Simulation summary

Formula	Symmetry	System	Method	Remark	Result	experiment
TcVLa$_2$O$_6$	No. 14	-	r2SCAN	-	volume 12.5 Å³/atom	-
PbCdSe$_2$	No. 115	-	LDA	-	lowest optical phonon at the zone centre (negative if imaginary) 25.32 cm⁻¹	-
cubic K$_2$SiF$_6$	-	P = 12 GPa	optB86b-vdW	-	volume 11.4 Å³/atom	K2SiF6 (Fm-3m) at ambient pressure: volume = 14.99 Å³/atom (diffraction)
Ni$_4$CuO$_5$	No. 12	-	r2SCAN	-	density 6.87 g/cm³; energy above competing phases 25 meV/atom; cohesive energy 4.73 eV/atom	-
Mn$_5$O$_8$	No. 44	-	r2SCAN+U	-	theoretical least direct gap 1.29 eV	-
Co$_3$YSi$_2$	No. 191	-	r2SCAN	-	density 6.67 g/cm³; energy above competing phases 46 meV/atom; cohesive energy 5.19 eV/atom; states at Fermi level 0.40 per eV per atom	-
RhRu	No. 164	-	PBEsol	without LO-TO splitting	highest zone-center phonon frequency 275 cm-1	-
Ag$_2$Ba$_3$C$_6$S$_4$	No. 166	-	r2SCAN+rVV10	-	formation energy -0.94 eV/atom	-
BiIn$_3$Li	No. 8	-	r2SCAN+rVV10	-	theoretical band gap 0.00 eV	-
BiAgBa	No. 194	-	r2SCAN with spin-orbit coupling	-	inversion energy by r2SCAN (negative if inverted) -0.62 eV	-
MnCu$_3$K$_3$F$_{12}$	No. 15	-	HSE06	-	largest atomic moment 3.25 μB; magnetisation 0.00 T	-
PdHf$_2$Sb$_3$	No. 115	-	r2SCAN	-	net magnetic moment 0.00 μB/atom	-
ordered W$_{0.5}$Mo$_{0.5}$Se$_{0.5}$S$_{1.5}$	No. 156	-	r2SCAN+D4	-	holes' least distance to the next band, among the states near their edge 0.46 eV; hole mass in the lightest direction 0.91 mₑ; hole mass in the heaviest direction 1.20 mₑ; holes' distance to the next band at their edge 0.75 eV; mean electron mass within the layers 0.37 mₑ	-
RaPoO$_3$	No. 221	-	r2SCAN with spin-orbit coupling	-	inversion energy by r2SCAN (negative if inverted) -2.26 eV	-
CsLiWO4	I-4	-	r2SCAN	without LO-TO splitting	highest zone-center phonon frequency 974 cm-1	-
hexagonal Y$_2$O$_2$S	-	-	rev-vdW-DF2	-	formation energy -3.39 eV/atom	-
VTa$_2$C$_2$	No. 166	-	PBE	-	formation energy -0.54 eV/atom	-
alpha-Ti	P63/mmc	at 9 GPa	r2SCAN	-	resistivity times mean free path, ρλ (in the basal plane) 12.49 10⁻¹⁶ Ω m²; resistivity times mean free path, ρλ (along c) 9.740 10⁻¹⁶ Ω m²	-
CaSiO$_3$	No. 167	-	PBEsol	-	bulk modulus 77 GPa	CaSiO3 (perovskite, Pm-3m): bulk modulus = 246 GPa (third-order Birch-Murnaghan fit, X-ray diffraction compression)
CsBr$_4$Cl	No. 11	-	HSE06	-	theoretical band gap 2.94 eV	-
Cr$_2$MgLi$_2$O$_5$	No. 5	-	r2SCAN+U	-	density 4.22 g/cm³	-
Be$_2$C	No. 225	+1.6% (001) biaxial strain	PBEsol on HSE06 bands+SOC	-	electron mobility at 300 K (mean over directions) 2118 cm²/(V s); electron mobility at 300 K (in the strained plane, on average) 2696 cm²/(V s); hole mobility at 300 K (mean over directions) 1063 cm²/(V s); hole mobility at 300 K (in the strained plane, on average) 1210 cm²/(V s); hole mobility at 300 K (normal to the strained plane) 768.3 cm²/(V s)	-
RbS	No. 64	-	r2SCAN+rVV10	-	density 2.75 g/cm³; energy above competing phases 12 meV/atom; cohesive energy 3.05 eV/atom	RbS (phase not stated): density = 2.79 g/cm³
ordered Mg$_{0.5}$Zn$_{0.5}$O	No. 115	+2% (100) biaxial strain	rigid-ion Morse (force field)	-	energy relative to the unstrained cell 6.194 meV/atom; mean in-plane stress, positive in tension 4.220 GPa	-
Ni$_4$NbAs$_2$	No. 136	-	r2SCAN	-	volume 12.7 Å³/atom	-
LiBeAs	P4/nmm	on the lattice of LiBeP	PBEsol	-	mean distance to the nearest neighbour 2.353 Å; mean distance from the As site to its 4 nearest neighbours 2.270 Å	-
Th$_2$HgN$_2$	No. 139	-	r2SCAN	-	formation energy -1.51 eV/atom	-
K2PdBr4	P4/mmm	-	PBE0@PBE	-	theoretical smallest direct gap 3.301 eV	optical gap = 1.82 eV (single crystal, 8 K, optical absorption)
IrCuO$_2$	No. 166	-	HSE06	-	theoretical band gap 2.47 eV	-
Ni2AuIn4Ga	R-3m	-	r2SCAN	-	density 9.29 g/cm³; energy above competing phases 60 meV/atom; cohesive energy 3.38 eV/atom; states at Fermi level 0.30 per eV per atom	-
Pt$_2$ScTm	No. 225	-	PBE	-	volume 19.3 Å³/atom	-
ordered AlTa$_{0.5}$Nb$_{0.5}$O$_4$	No. 8	-	PBE	-	theoretical band gap 3.61 eV	-